Calculated properties

At the r2SCAN meta-GGA level, monoclinic copper hafnium fluoride CuHf2F11 (No. 15) shows a saturation magnetisation μ_0M_s of 0.13 T.
According to r2SCAN meta-GGA, 9R-BaRuO3 has a saturation magnetisation μ_0M_s of 0.11 T and a spin polarization at the Fermi level of -93 %. Experimentally, BaRuO3 (3C cubic perovskite, Pm-3m) has a saturation moment per atom of 0.16 μB.
According to r2SCAN meta-GGA, Pd5Au (Cmmm) has a saturation magnetisation μ_0M_s of 0.16 T and a spin polarization at the Fermi level of -42 %.
According to r2SCAN+U, monoclinic potassium chromium oxide KCr3O5 (No. 12) has a saturation magnetisation μ_0M_s of 0.34 T.
According to r2SCAN+rVV10, triclinic niobium telluride Nb3Te5 (No. 1) has a saturation magnetisation μ_0M_s of 0.015 T and a spin polarization at the Fermi level of 24 %.
At the r2SCAN meta-GGA level, tetragonal chromium platinum antimonide Cr2Pt9Sb (No. 123) shows a saturation magnetisation μ_0M_s of 0.41 T and a spin polarization at the Fermi level of 46 %.
At the r2SCAN meta-GGA level, cubic Rh-Au-In compound Rh2AuIn (No. 225) shows a saturation magnetisation μ_0M_s of 0.12 T and a spin polarization at the Fermi level of -72 %.
According to r2SCAN meta-GGA, monoclinic scandium magnesium oxide Sc3MgO (No. 6) has a saturation magnetisation μ_0M_s of 0.032 T and a spin polarization at the Fermi level of 8 %.
At the r2SCAN meta-GGA level, cubic barium zinc niobium oxide Ba4ZnNb3O12 (No. 229) shows a saturation magnetisation μ_0M_s of 0.042 T and a spin polarization at the Fermi level of 82 %.
According to r2SCAN meta-GGA, orthorhombic Sc-Zn-Al compound Sc3ZnAl3 (No. 44) has a saturation magnetisation μ_0M_s of 0.078 T and a spin polarization at the Fermi level of 16 %.
At the r2SCAN meta-GGA level, monoclinic potassium cadmium beryllium fluoride KCdBe2F8 (No. 12) shows a saturation magnetisation μ_0M_s of 0.078 T.
According to r2SCAN meta-GGA, monoclinic RbGd(SO4)2 (No. 13) has a saturation magnetisation μ_0M_s of 0.46 T.
According to r2SCAN+rVV10, Ba2Se (P-3m1) has a saturation magnetisation μ_0M_s of 0.008 T and a spin polarization at the Fermi level of 28 %.
At the r2SCAN+U level, rhombohedral Cu2MnTeO6 (No. 146) shows a saturation magnetisation μ_0M_s of 0.32 T and a spin polarization at the Fermi level of 100 %.
At the r2SCAN meta-GGA level, cubic calcium gallium fluoride CaGaF6 (No. 225) shows a saturation magnetisation μ_0M_s of 0.083 T and a spin polarization at the Fermi level of -100 %.
At the r2SCAN meta-GGA level, monoclinic potassium mercury fluoride K3HgF6 (No. 14) shows a saturation magnetisation μ_0M_s of 0.064 T.